When Cr2GaC (P63/mmc) is measured, a = 2.884, c = 12.605 Å (powder XRD). Cr$_2$GaC (space group P6$_3$/mmc) was studied in vdW-DF-cx, where its lattice constant a equals 2.847 Å and its unit-cell edge length c equals 12.389 Å.

Within r²SCAN+rVV10, a 2D sheet of FeCl$_2$ (parallel-stacked bilayer, Cl on top of Cl) is found to have a lattice constant a of 3.492 Å, a mean NN distance of 2.450 Å, an out-of-plane distance between the outermost atoms of 9.159 Å and a center-to-center interlayer distance of 6.373 Å.

SrTl$_2$As$_2$ (space group C2/m) was studied in r²SCAN, where its lattice constant a equals 7.577 Å, its unit-cell parameter b equals 4.374 Å, its unit-cell edge length c equals 9.478 Å, its mass density equals 7.088 g/cm³, its mean NN distance equals 2.874 Å and its average distance d$_{avg}$ from As to the 3 nearest atoms equals 2.799 Å.

Within r²SCAN, Zr$_5$Mo (space group P4/mmm) is found to have a lattice constant a of 3.352 Å and a unit-cell edge length c of 11.65 Å.

Experimentally, GeS (Pnma) has a = 10.481, b = 3.646, c = 4.299 Å (diffraction, on the paper's own axes). orthorhombic GeS (space group Pnma) was studied in r²SCAN, where its lattice constant a equals 10.818 Å, its unit-cell parameter b equals 3.588 Å and its unit-cell edge length c equals 4.557 Å.

Experiment gives PuRh2 (Fd-3m) a = 7.488 Å (MgCu2 type). Within GGA-PBEsol, cubic Laves phase PuRh$_2$ is found to have a lattice constant a of 7.410 Å, a mass density of 14.69 g/cm³ and a mean NN distance of 2.771 Å.

TaVIr$_2$O$_8$ (space group Immm) ((001) biaxial strain, ε = -1%) was studied in r²SCAN, where its lattice constant a equals 6.123 Å, its unit-cell parameter b equals 6.381 Å, its unit-cell edge length c equals 6.528 Å, its mass density equals 9.691 g/cm³, its mean NN distance equals 1.955 Å and its shortest Ir–neighbor distance in the first coordination shell equals 1.975 Å.

In the lab, BaV2O6 (C222) shows a = 8.48, b = 12.61, c = 7.92 Å (synchrotron powder X-ray diffraction, on the paper's own axes). BaV2O6 (space group C222) was studied in HSE, where its lattice constant a equals 8.469 Å, its unit-cell parameter b equals 12.75 Å, its unit-cell edge length c equals 7.954 Å, its mass density equals 3.889 g/cm³, its mean NN distance equals 1.784 Å and its average distance d$_{avg}$ from Ba to the 8 nearest atoms equals 2.856 Å.

Nb$_2$Ti$_4$Mo$_3$ (space group P$\bar{3}$m1) was studied in GGA-PBEsol, where its lattice constant a equals 4.587 Å, its unit-cell edge length c equals 7.886 Å, its mass density equals 7.686 g/cm³ and its mean NN distance equals 2.576 Å.

Within HSE, Pb4Cd2TeSSe4 (space group C2) is found to have a lattice constant a of 7.473 Å, a unit-cell parameter b of 12.80 Å, a unit-cell edge length c of 7.454 Å, a mass density of 7.613 g/cm³, a mean NN distance of 2.874 Å and a β angle of the conventional unit cell of 110.6 degrees.

TiMoCo$_3$Al$_3$ (space group P$\bar{4}$m2) was studied in GGA-PBEsol, where its lattice constant a equals 3.549 Å, its unit-cell edge length c equals 8.084 Å, its mass density equals 6.548 g/cm³ and its mean NN distance equals 2.510 Å.

When RuGa2 (Fddd) is measured, a = 8.19, c = 8.712 Å (orthorhombic TiSi2 type, ceramic, powder XRD, on the paper's own axes). RuGa$_2$ (space group Fddd) was studied in GGA-PBE, where its lattice constant a equals 4.785 Å, its unit-cell parameter b equals 8.274 Å and its unit-cell edge length c equals 8.765 Å.